Simulation summary

At the revM11 level, MgCd2Cl6 [C2/m] (constrained to the MgZn2Cl6 lattice) shows a calculated band gap E_g of 10.7 eV.
At the HSE06 level, a (010)-oriented RbAgHgSe2 surface [C2/m] (6.6 Å slab) shows a surface electron affinity (EA) of 2.9 eV.
According to PBEsol+DMFT, TaNb2CN2 [Amm2] has a maximum dynamically screened moment of a d shell in the paramagnetic state of 0.087 μB, a largest instantaneous d-shell moment m_inst of 1.606 μB and a ratio of the quasiparticle effective mass to the band mass of 1.061.
Experimentally, unstrained GeO2 (rutile, P42/mnm) has a band gap of 4.68 eV (10 K, optical absorption). At the GW (G0W0 from PBEsol) level, cristobalite-type GeO2 [P4_12_12] (under uniaxial strain of -0.8% in the [110] direction) shows a calculated band gap E_g of 6.0 eV.
At the r2SCAN level, YNi3Ga2 [P6/mmm] shows a bare Drude plasma energy of 5.29 eV, a minimum principal-axis bare plasma energy ħω_p,min of 3.64 eV, a lowest-energy plasmon of 15.69 eV, a localized surface plasmon resonance quality factor −ε_1/ε_2 at 633 nm of 0.51, an opaque-surface solar absorptance α_sol of 40 % and a VLT (10 nm film) of 44 %.
According to r2SCAN, Ag3Zn [I4/mmm] has a DOS(E_F) of 0.26 per eV per atom.
At the r2SCAN+rVV10 level, Hg2ZnSe3 [Imm2] shows a mean atomic volume of 27 A^3/atom.
Experiment gives VP (P63/mmc) a formation enthalpy of -255.2 kJ/mol, or -1.322 eV/atom (298 K, relative to red phosphorus). At the HSE06 level, VP [P-6m2] (remark: doubtful: it includes the strain energy of another functional's geometry) shows a ΔH_f of -0.9 eV atom⁻¹.
According to r2SCAN, NbRh2Al3 [P4/mmm] has a bare Drude plasma energy of 4.38 eV, a minimum principal-axis bare plasma energy ħω_p,min of 4.09 eV, a lowest-energy plasmon of 19.37 eV, a localized surface plasmon resonance quality factor −ε_1/ε_2 at 633 nm of 0.12, an opaque-surface solar absorptance α_sol of 43 % and a VLT (10 nm film) of 26 %.
According to diffusion Monte Carlo on cohesion (with LDA's fixed nodes, against r2SCAN), farringtonite Mg3(PO4)2 has a DMC correction to the cohesive energy of -0.03 eV atom⁻¹.
According to LDA, BaBiAsO6 [P312] (constrained to the SrBiAsO6 lattice) has a minimum optical phonon frequency ω_min at the Γ point (imaginary modes negative) of 59.92 cm-1, an orientationally averaged electronic relative permittivity ε_r,∞ of 4.288, a n_∞ (orientational average) of 2.071 and a Δn (n_e − n_o) of -0.290.
According to r2SCAN, MnP2S6 [C2/c] has an electron effective mass m* of 2.10 m_e.
According to HSE06, Ba6ZrO8 [Fm-3m] has a calculated E_g (direct) of 4.031 eV.
At the r2SCAN+rVV10 level, Rb2CaZn2Se4 [C2/m] (remark: doubtful) shows a hole effective mass m_h* harmonically averaged over directions of 0.807 m_e.
At the r2SCAN level, BaGeSi3O9 [P-6c2] shows a 298 K rms displacement ⟨u_c²⟩^(1/2) of oxygen atoms of 0.096 Å and an rms displacement of O perpendicular to c at 298 K of 0.084 Å.
According to r2SCAN, CoWN2 [P6_3mc] (remark: not the ground state) has a ΔH_f of -0.3 eV atom⁻¹.